Calculated properties

monoclinic LiCu2BP2O10H2 (space group C2/c)
functional: HSE06
sizes of the largest moments within atomic spheres (Cu): 0.79 μB

hexagonal Al2CoSc6 (space group P-62m)
functional: r²SCAN
quadrupole coupling size (Al): 12.1 MHz
highest NQR line (Al): 3.62 MHz

MgPbSSe (space group P-6m2), neutral Se-on-Pb antisite, 32-atom cell
functional: r²SCAN0
calculated widest gap near the Fermi level: 1.932 eV
calculated gap between filled and empty levels: 1.932 eV

tetragonal ordered ScIn0.8Ga0.2 (space group P4/mmm)
functional: r²SCAN
density of states within about 0.4 eV of the Fermi level: 0.781 states/eV per atom

Ca2BN2Cl (space group Pnma), electrons
functional: r²SCAN+SOC
Seebeck coefficient at 900 K (doping 1e+18 per cm³): -556 μV/K
Seebeck coefficient at 900 K (doping 1e+19 per cm³): -361 μV/K
Seebeck coefficient at 900 K (doping 1e+20 per cm³): -186 μV/K
Seebeck coefficient at 900 K (doping 1e+21 per cm³): -103 μV/K

bixbyite indium oxide, Se_O center
functional: HSE06
remark: further charges may be stable
transition level above valence band (+4/+2): 1.09 eV
transition level below conduction band (+4/+2): 1.51 eV
transition level above valence band (+2/0): 1.65 eV
transition level below conduction band (+2/0): 0.94 eV

NiC4O4·4H2O (space group C2/c)
functional: r²SCAN+U+rVV10
largest spin moment within a sphere: 1.74 μB
mean spin splitting in the top 1 eV of filled states: 0.051 eV
mean spin splitting in the bottom 1 eV of empty states: 0.003 eV
best other order less best altermagnet: -0.1 meV per magnetic atom

tetragonal AuCu3Sc2 (space group P4mm)
functional: r²SCAN
states at the Fermi level per eV per atom of its element (Sc 3d): 0.49
states at the Fermi level per eV per atom of its element (Cu 3d): 0.036
states at the Fermi level per eV per atom of its element (Au 5d): 0.036

monoclinic WZn2CuO6 (space group P21/c)
functional: HSE06
sizes of the largest moments within atomic spheres (Cu): 0.73 μB

monoclinic ordered Ba0.5Sr0.5MoO4 (space group Pm), -0.8% equibiaxial strain in (100)
functional: HSE06
lowest optical phonon at the zone centre (negative if imaginary): 42.85 cm⁻¹

Zr3Ir2Sn3 (space group P-62m)
functional: r²SCAN
shear modulus: 54.1 GPa
Young's modulus: 143 GPa
Poisson ratio: 0.33
density: 10.4 g/cm³
hydrostatic bulk modulus: 137 GPa
universal anisotropy index: 0.95

monoclinic HfNiYN3 (space group C2/m)
functional: r²SCAN
volume: 11.5 Å³/atom

cinnabar (mercury sulfide) (space group P3221), sheared by +2.25% between the [0001] and [1-100] axes
functional: r²SCAN+D3(BJ)
lowest optical phonon at the zone centre (negative if imaginary): 36.39 cm⁻¹

MgTe (space group R3m)
functional: PBEsol
shear modulus (Hill average): 11.37 GPa
Young's modulus (Hill average): 30.90 GPa
elastic constant C11: 53.13 GPa
elastic constant C12: 30.48 GPa
elastic constant C13: 26.03 GPa

tetragonal Al2Ir2CoFeHf2 (space group P-4m2)
functional: r²SCAN
formation energy: -0.79 eV/atom

cubic Ga5Sc3O12 (space group Ia-3d), Si_Ga center, 24d site (0.38, 0, 0.25), growth conditions most favorable to the defect
functional: r²SCAN with HSE06 band edges
remark: further charges may be stable
formation energy with Fermi level at valence band top (charge +1): -4.05 eV
formation energy with Fermi level at valence band top (charge 0): 0.92 eV

cubic ordered Be3Cd0.5Hg0.5Se4 (space group F-43m)
functional: r²SCAN
mean electron effective mass: 0.17 m_e

Hf2GaO (space group R3m)
functional: r²SCAN
volume: 15.3 Å³/atom

monoclinic Ga4Cu2Ca3 (space group C2/m)
functional: r²SCAN
elastic constant (C11): 103 GPa
elastic constant (C12): 40.2 GPa
elastic constant (C13): 20.7 GPa
elastic constant (C22): 118 GPa
elastic constant (C23): 41.3 GPa
elastic constant (C33): 98.3 GPa

tetragonal Ga4ZnAg3Sr2 (space group P-4m2)
functional: r²SCAN
mean Bader charge (Sr): 1.40 e
mean Bader charge (Ag): -0.69 e
mean Bader charge (Zn): -0.17 e
mean Bader charge (Ga): -0.14 e

Sr3Cu4Zn2 (space group C2/m)
functional: r²SCAN
colour CIELAB (L*): 86
colour CIELAB (a*): -2
colour CIELAB (b*): 10
colour CIELAB (C*): 10

K2Mn2(SO4)3 (space group P213)
functional: r²SCAN+U shifted to the HSE06 gap
refractive index at long wavelengths: 1.60
electronic permittivity: 2.56
refractive index at 589 nm: 1.61
Abbe number: 72
onset of direct absorption at 1 per μm: 6.51 eV
calculated onset above band gap: 0.49 eV
lab value: refractive index = 1.572 (manganolangbeinite, single crystal, at 589 nm)

tetragonal Ag2K3Cl6 (space group I4/mmm)
functional: r²SCAN+rVV10
reflectance (450 nm): 3 %
reflectance (550 nm): 7 %
reflectance (633 nm): 5 %
reflectance (650 nm): 4 %

rhombohedral Ga2RuCa (space group R-3m), (11-20) surface, 6.3-Å-thick slab
functional: PBEsol
work function: 3.99 eV

Ag2Sc2TiS6 (space group P-31m), at 300 K
functional: r²SCAN
median free path (heat carriers): 1.8 nm
median speed (heat carriers): 2.4 km/s
median lifetime (heat carriers): 0.70 ps

Rb2GeBr2F4 (space group I4/mmm)
functional: r²SCAN+rVV10
quadrupole coupling size (Ge): 29.0 MHz
highest NQR line (Ge): 4.83 MHz
field gradient Vzz (Br): 32.4 ×10²¹ V/m²
field gradient's asymmetry (Br): 0.00
quadrupole coupling size (Br): 242 MHz
highest NQR line (Br): 121 MHz

monoclinic In2ZnSe2S2 (space group C2)
functional: r²SCAN+rVV10 shifted to the HSE06 gap
refractive index at long wavelengths: 2.49
electronic permittivity: 6.21
refractive index at 589 nm: 2.73
birefringence at long wavelengths: 0.063
birefringence at 589 nm: 0.149
onset of direct absorption at 1 per μm: 2.27 eV

6R-tantalum diselenide, Mn_Ta center (site 2 of 2), 1 out of 8
functional: rMS-RPBEl
density of states within about 0.4 eV of the Fermi level: 0.442 states/eV per atom
spin polarisation near the Fermi level: -12.70 %
net spin moment of the cell: 2.462 μB
largest spin moment on one atom: 3.348 μB

monoclinic Rb2GeB4O9 (space group P21)
functional: r²SCAN
energy above hull: 0.0 meV/atom
cohesive energy: 5.91 eV/atom
density: 3.28 g/cm³

trigonal ordered Cd0.375Zn0.625S0.75Se0.25 (space group P3m1)
functional: EV93
calculated band gap: 1.53 eV

α-quartz-type gallium arsenate
functional: LAK
volume: 13.8 Å³/atom
lab value: volume = 13.63 Å³/atom (293 K, diffraction)

hexagonal Rb2S2 (rubidium disulfide) (space group P-62m), H_i center, growth conditions most conducive to defect formation
functional: r²SCAN+rVV10 with HSE06 band edges
formation energy with Fermi level at valence band top (charge +1): 0.61 eV
formation energy with Fermi level at valence band top (charge 0): 0.95 eV
formation energy with Fermi level at valence band top (charge -1): 2.28 eV